Simulation summary

Formula	Space group	Case	Method	Mean atomic volume [Å³ per atom]	measured
Ag<sub>6</sub>MgSr<sub>12</sub>	Im-3	-	r²SCAN	38.9	-
Rb2NaHfOF5	I4mm	-	r²SCAN	16.3	-
FeHfO<sub>12</sub>S<sub>3</sub>	Cc	-	r2SCAN+U	14.7	-
BiSc<sub>2</sub>Se	C2/m	-	r2SCAN+D3(BJ)+SOC	23.0	-
BiGaNi<sub>2</sub>Zr<sub>2</sub>	I-42d	-	r²SCAN	18.6	-
TaW2Nb	C2/m	-	SevenNet-l3i5 (machine-learned potential)	17.1	-
Hf2MnCo	Fm-3m	-	r²SCAN	15.5	-
CuO<sub>6</sub>Si<sub>2</sub>Zn	R3	-	MACE-MPA-0 (machine-learned potential)	9.3	-
ReNi5	P-62m	-	OFR2	11.0	-
Cl<sub>4</sub>MgNa<sub>2</sub>	Pbam	-	r²SCAN	22.2	-
ordered W<sub>0.5</sub>Mo<sub>0.5</sub>Te<sub>2</sub>	P-6m2	-	r2SCAN+rVV10	25.7	-
FGeKO<sub>3</sub>Sr	P-6m2	-	SevenNet-0 (machine-learned potential)	20.0	-
GaPdS<sub>3</sub>	Pnma	-	r2SCAN+rVV10	20.3	-
KTaO3	Pm-3m	-0.5% biaxial strain in the (110) plane	r²SCAN	12.7	unstrained KTaO3 (Pm-3m): volume = 12.69 Å³/atom (298 K, diffraction)
C<sub>2</sub>Cr<sub>2</sub>V	Cmc2<sub>1</sub>	-	r²SCAN	9.2	C2Cr2V (Cmcm): volume = 9.27 Å³/atom (diffraction)
MoInO4	Cmmm	-	PBEsol	12.0	-
Ba<sub>2</sub>InNpO<sub>6</sub>	Fm-3m	-	r²SCAN	15.7	-
AgLa<sub>2</sub>Si	Pmmm	-	r2SCAN+SOC	26.5	-
Fe<sub>2</sub>InNb<sub>2</sub>	P4/mbm	-	PBEsol	14.9	-
MgAgZn2	I4/mmm	-	HSE12	16.6	-
Al<sub>2</sub>B<sub>2</sub>H<sub>3</sub>O<sub>9</sub>Y	P3	-	r2SCAN+rVV10	8.4	-
As<sub>4</sub>CoNi<sub>3</sub>Sc	R3m	-	r2SCAN+rVV10	15.0	-
carbon tetraiodide (CI<sub>4</sub>)	I-42m	-	PBEsol+D3(BJ)	31.7	-
Al<sub>4</sub>Co<sub>4</sub>Y<sub>3</sub>	I-43m	-	r²SCAN	17.5	-
PdYZn	Cmcm	-	r²SCAN	19.4	-
Mo<sub>2</sub>Nb	Cmcm	at a pressure of 6 GPa	HSE06	15.8	-
CdI2-type SiS2	P-3m1	-	rev-vdW-DF2	18.3	SiS2 (I-42d): volume = 21.34 Å³/atom (diffraction)
AlNiZr<sub>2</sub>	Pmm2	-	HSE06	18.0	-
F<sub>13</sub>Na<sub>5</sub>Zr<sub>2</sub>	C2/m	-	r²SCAN	13.2	volume = 13.34 Å³/atom (diffraction)
Ho(CH<sub>3</sub>ON)<sub>2</sub>(HCO<sub>2</sub>)<sub>3</sub>	C2	-	r²SCAN	9.8	volume = 9.94 Å³/atom (293 K, diffraction)
L12 Ni<sub>3</sub>Sn	-	-	HSE06	12.5	volume = 13.03 Å³/atom (diffraction)
C<sub>18</sub>H<sub>14</sub>Cl<sub>2</sub>N<sub>2</sub>Zn	P-1	-	r2SCAN+rVV10	10.6	-